Calculated properties

Q: What does r2SCAN meta-GGA give for ScHfIrCo [F-43m]?
A: The DOS within ~0.2 eV of E_F is 0.313 states/eV per atom, the average v_F is 5.109 10⁵ m/s, the spin polarization around the Fermi energy is 69.33 % and the highest spin moment of any atom is 1.441 μB.

Task: estimate the r2SCAN meta-GGA result for HfNiRhZn [F-43m].
Answer: optical dielectric constant (real part, 633 nm) 2.0 and ε″(633 nm) 9.1

Q: What does r2SCAN meta-GGA give for Y₃Co₈Sn₄ [P6₃mc]?
A: The volume per atom is 17.1 Å^3/atom.

Q: What does r2SCAN meta-GGA give for Ta₆PtGa [Pm-3]?
A: The ħω_p is 3.51 eV, the root-mean-square Fermi velocity is 2.69 ×10⁵ m/s and the interconnect figure of merit ρλ is 12.9 ×10⁻¹⁶ Ω m².

Q: What does r2SCAN+rVV10 shifted to the HSE06 gap give for FrK2Au3Sb2 [R-3m]?
A: The refractive index extrapolated to infinite wavelength is 3.10, the electronic part of the relative permittivity (ε_el) is 9.61, the refractive index at 589 nm is 4.48, the long-wavelength birefringence is 0.016, the 589 nm birefringence is 0.232 and the photon energy at which the direct absorption coefficient reaches 1 μm⁻¹ is 1.53 eV.

As measured, PtB (P63/mmc) has a volume of 9.91 Å³/atom (diffraction).
Q: What does r2SCAN meta-GGA give for PtB [P4/nmm]?
A: The volume per atom is 11.6 Å^3/atom.

Task: estimate the DFT (PBEsol) result for neutral Va(Mg) (next to 3 S and 1 Se) in Mg₂Cd₂S₃Se [R3m] (32-atom supercell, elemental reference states) (remark: doubtful).
Answer: energy of formation 5.38 eV

Task: estimate the N12 result for PdPt6Ni5 [Immm].
Answer: net magnetic moment μ 0.45 μB/atom

Q: What does WC give for NpNi₂Si₂ [I4/mmm] (under biaxial strain of +2.25% in the (110) plane)?
A: The net magnetic moment μ is 0.00 μB/atom.

Task: estimate the r2SCAN meta-GGA result for CdSiN₂ [I-42d] (under biaxial strain of -1.2% in the (001) plane).
Answer: lowest optical phonon frequency at Γ (imaginary shown as negative) 129.4 1/cm, orientationally averaged electronic relative permittivity ε_r,∞ 5.312, long-wavelength refractive index n_∞ averaged over polarisation directions 2.305 and birefringence Δn (n_e − n_o) -0.062

Task: estimate the r2SCAN+rVV10 result for CsSrBr2Cl [P4/mmm].
Answer: convex hull distance ΔE_hull 54 meV/atom, cohesive energy 3.80 eV per atom and D_calc 3.51 g cm⁻³

Task: estimate the DFT-LDA result for Au₂PdCu₃ [P4/mmm].
Answer: DOS within ~0.4 eV of E_F 0.305 states/eV per atom

Task: estimate the r2SCAN + spin-orbit coupling result for Cu₂HgGeSe₂S₂ [Fmm2] (remark: The undoped crystal's own electrons and holes change the coefficient by 10 μV/K or more up to 10¹⁸ per cm³ at 300 K, up to 10¹⁹ at 600 K and up to 10²⁰ at 900 K, and the second set's often at heavier doping and lower temperature too. Those values, of which some even have their sign reversed, hang on the gap, and on giving electrons and holes the same relaxation time. r2SCAN usually makes a gap too narrow. HSE06 gives these bands a gap of 0.81 eV).
Answer: intrinsic a-axis conductivity normalised by the relaxation time τ at room temperature 0.031 ×10¹⁸ per Ω m s, intrinsic a-axis conductivity normalised by the relaxation time τ at 600 K 0.55 ×10¹⁸ per Ω m s, intrinsic a-axis conductivity normalised by the relaxation time τ at 900 K 1.9 ×10¹⁸ per Ω m s, conductivity-to-relaxation-time ratio (undoped, b direction, 300 K) 0.035 ×10¹⁸ per Ω m s, conductivity-to-relaxation-time ratio (undoped, b direction, 600 K) 0.60 ×10¹⁸ per Ω m s and conductivity-to-relaxation-time ratio (undoped, b direction, 900 K) 1.9 ×10¹⁸ per Ω m s

Q: What does r2SCAN meta-GGA give for Zr₆O₂N [Pnnm]?
A: The N quadrupolar coupling constant C_Q (absolute value) is 0.314 MHz and the highest nuclear quadrupole resonance frequency of nitrogen is 0.276 MHz.

Task: estimate the r2SCAN+rVV10 result for a film of CoSi (110) on cubic CdSe (110), lattice match 3 (remark: this method failed a lab check: work of separation).
Answer: work of separation W_sep 0.841 J m⁻²

Task: estimate the r2SCAN meta-GGA result for Eu₂SiN₃ [Cmce].
Answer: logarithmic volume derivative of the magnetic moment 0.08 and K 133 GPa

Q: What does r2SCAN+rVV10 give for CsLi₂BrCl₂ [Cmcm]?
A: The first-neighbor distance r(Li–Cl) is 2.27 Å, the first-neighbor distance r(Li–Br) is 2.54 Å and the first-neighbor distance r(Cs–Cl) is 3.63 Å.

Q: What does DFT-LDA give for CsMnCl₃ (caesium manganese chloride) [Pm-3m] (under biaxial strain of -3% in the (001) plane)?
A: The net magnetic moment μ is 0.00 μB/atom.

Q: What does r2SCAN+rVV10 give for a (100) slab of CaMnSb₂ [P4/nmm] (outermost layer CaMnSb₂, subsurface CaMnSb₂)?
A: The m_loc of the uppermost Mn sites is 4.09 μB.

Task: estimate the r2SCAN meta-GGA result for CaNiIn₆ [P4/mmm].
Answer: imaginary part of the interband dielectric function at 0.5 eV 67, imaginary part of the interband dielectric function at 0.75 eV 47, imaginary part of the interband dielectric function at 1 eV 33, imaginary part of the interband dielectric function at 1.25 eV 29, imaginary part of the interband dielectric function at 1.5 eV 25 and imaginary part of the interband dielectric function at 2 eV 34

Task: estimate the r2SCAN meta-GGA result for KBaNb2O6 [Fm-3m].
Answer: volume per atom 13.3 Å^3/atom

Task: estimate the r2SCAN+rVV10 result for a randomly substituted solid solution of Zn₀.₀₆₂Ge₀.₉₃₈Se [Pnma].
Answer: average nearest-neighbor distance d(Ge–Se) 2.56 Å and average nearest-neighbor distance d(Zn–Se) 2.37 Å

Task: estimate the DFT (PBEsol) result for Ti₄CuAgAl₆ [C2/m].
Answer: lowest optical phonon frequency at Γ (imaginary shown as negative) 105.5 1/cm

Task: estimate the HSE06 hybrid DFT result for a (101) slab of MgP₂ [P4₃2₁2] (outermost layer Mg (out of MgP), subsurface P (out of MgP) and P, from the bulk band edges).
Answer: surface EA 3.25 eV

Q: What does r2SCAN+rVV10 give for CsAuBrCl₂ [I4/mmm]?
A: The theoretical E_g is 0.64 eV.

Q: What does r2SCAN meta-GGA give for Y2CuSi3 [P6/mmm]?
A: The ħω_p is 3.37 eV, the root-mean-square Fermi velocity is 5.14 ×10⁵ m/s, the interconnect figure of merit ρλ is 23.1 ×10⁻¹⁶ Ω m², the minimum unscreened plasma frequency is 2.89 eV, the maximum plasma energy ħω_p is 3.59 eV and the electrical resistivity times electron mean free path (ρ·λ) for transport along the best axis is 20.6 ×10⁻¹⁶ Ω m².

Q: What does DFT (PBEsol) give for Pd₂AgZn [P4/mmm]?
A: The volume per atom is 14.6 Å^3/atom.

Q: What does r2SCAN+rVV10 give for RhBi2 [P-1]?
A: The average Bader volume per Rh atom is 19.1 Å³ and the average Bader volume per Bi atom is 28.6 Å³.

Q: What does r2SCAN meta-GGA give for AgCuHfSe₃ [Cmcm]?
A: The volume per atom is 20.7 Å^3/atom.

Task: estimate the r2SCAN meta-GGA result for Sc₆Ge₂PS₃ [C2/m].
Answer: imaginary part of the interband dielectric function at 0.5 eV 4.9, imaginary part of the interband dielectric function at 0.75 eV 8.6, imaginary part of the interband dielectric function at 1 eV 11, imaginary part of the interband dielectric function at 1.25 eV 12, imaginary part of the interband dielectric function at 1.5 eV 13 and imaginary part of the interband dielectric function at 2 eV 13

Task: estimate the r2SCAN+U result for AcCuO₂ [R-3m].
Answer: K_0 97 GPa

Q: What does r2SCAN meta-GGA give for NaVN2 [I-42d]?
A: The number of electrons in occupied 3d states per V atom is 3.1, the mean energy of the filled vanadium 3d states measured from the valence band edge is -2.89 eV, the number of electrons in occupied 2p states per N atom is 4.1 and the mean energy of the filled nitrogen 2p states measured from the valence band edge is -2.17 eV.